{"formula": "TaRu2Ti", "sg": "Fm-3m, No. 225", "xc": "DFT-r2SCAN", "theoretical band gap [eV]": 0.0}
{"formula": "CaNb2O(P4O13)(P2O7)", "sg": "C2/m, No. 12", "xc": "DFT-HSE06", "theoretical band gap [eV]": 4.0}
{"formula": "Cs2KGaH6", "sg": "Fm-3m", "xc": "DFT-HSE06", "theoretical band gap [eV]": 2.8}
{"formula": "HfFe3PtNi", "sg": "Pmm2, No. 25", "case": "at a pressure of 2.5 GPa", "xc": "DFT-HSE06", "theoretical band gap [eV]": 0.0}
{"formula": "Rb3PdF5", "sg": "P4/mbm, No. 127", "xc": "DFT-HSE06", "theoretical band gap [eV]": 4.7}
{"formula": "rossite CaV2O6·4H2O", "xc": "DFT-r2SCAN", "theoretical band gap [eV]": 3.4}
{"formula": "BaYb6Si7O24", "sg": "P21/m, No. 11", "xc": "DFT-r2SCAN", "theoretical band gap [eV]": 0.9}
{"formula": "Ba3ZnAl4", "sg": "P63mc, No. 186", "xc": "DFT-r2SCAN", "theoretical band gap [eV]": 0.0}
{"formula": "Bi3In4S10", "sg": "P-1, No. 2", "xc": "r2SCAN+rVV10", "theoretical band gap [eV]": 1.2}
{"formula": "ordered In0.25Ga0.75N", "sg": "Pmn21, No. 31", "xc": "DFT-HSE06", "theoretical band gap [eV]": 2.4, "experimental value": "In0.25Ga0.75N (alloy, wurtzite, P63mc): band gap 2.71 eV (film, spectroscopic ellipsometry)"}
{"formula": "C2Br6Zn", "sg": "P21/c, No. 14", "case": "at a pressure of 2 GPa", "xc": "HSE06+D3", "theoretical band gap [eV]": 3.4}
{"formula": "Ba4UPu3O12", "sg": "C2/m", "xc": "DFT-HSE06", "theoretical band gap [eV]": 0.6}
{"formula": "C3H10HgI3N", "sg": "P21/c, No. 14", "xc": "DFT-HSE06", "theoretical band gap [eV]": 3.1}
{"formula": "Zn5OTe4", "sg": "I-4, No. 82", "xc": "GW (G₀W₀@r2SCAN)", "theoretical band gap [eV]": 1.6}
{"formula": "Na2CuBr4", "sg": "C2/m, No. 12", "xc": "DFT-HSE06", "theoretical band gap [eV]": 2.2}
{"formula": "Tb2Cu3Cr3Te6", "sg": "P-3m1, No. 164", "xc": "DFT-r2SCAN", "remark": "4f levels left out", "theoretical band gap [eV]": 0.0}
{"formula": "Zr3Au2Ga", "sg": "P4/mmm, No. 123", "xc": "DFT-HSE06", "theoretical band gap [eV]": 0.0}
{"formula": "sulfospurrite (Ca5Si2O8(SO4))", "xc": "DFT-HSE06", "theoretical band gap [eV]": 6.2}
{"formula": "ScMg2CSb", "sg": "P4/mmm, No. 123", "xc": "DFT-HSE06", "theoretical band gap [eV]": 0.0}
{"formula": "Ag3Te2Se4", "sg": "C2/m, No. 12", "xc": "r2SCAN+rVV10", "theoretical band gap [eV]": 0.0}
{"formula": "TlHfS2Cl", "sg": "P21/m, No. 11", "xc": "HISS", "theoretical band gap [eV]": 2.6}
{"formula": "Th2S3F2", "sg": "Ia-3d, No. 230", "xc": "DFT-r2SCAN", "theoretical band gap [eV]": 2.4}
{"formula": "ZnGeO3", "sg": "R32", "case": "on the lattice of ZnSnO3", "xc": "HISS", "theoretical band gap [eV]": 3.6}
{"formula": "C3H7ClFN", "sg": "P21/c, No. 14", "xc": "DFT-HSE06", "theoretical band gap [eV]": 7.0}
{"formula": "C10H13CuN3O7", "sg": "P-1", "xc": "r2SCAN+rVV10", "theoretical band gap [eV]": 1.9}
{"formula": "La2Mn2O3S2", "sg": "I4/mmm, No. 139", "case": "at the lattice parameters of La2Fe2O3S2", "xc": "DFT-HSE06", "theoretical band gap [eV]": 2.1}
{"formula": "double perovskite Ba2ScTaO6", "sg": "Fm-3m", "xc": "DFT-r2SCAN", "theoretical band gap [eV]": 3.6, "experimental value": "band gap 4.66 eV (powder, diffuse reflectance)"}
{"formula": "A15 Nb3Sb", "xc": "DFT-PBEsol", "theoretical band gap [eV]": 0.0, "experimental value": "band gap 0 eV (A15, a metal, no gap)"}
{"formula": "Rb2AgVS4", "sg": "Fddd", "case": "on the r2SCAN+rVV10 structure", "xc": "DFT-HSE06", "theoretical band gap [eV]": 2.4}
{"formula": "Ge2Sn4Se5Te", "sg": "P3m1, No. 156", "case": "(11-20) biaxial strain, ε = -1.5%", "xc": "N12", "theoretical band gap [eV]": 0.2}
{"formula": "LaAlGeN2O2", "sg": "P3m1, No. 156", "xc": "B3PW91", "theoretical band gap [eV]": 2.2}
{"formula": "Ga2BiSbO8", "sg": "Cmmm, No. 65", "xc": "HSEsol", "theoretical band gap [eV]": 1.5}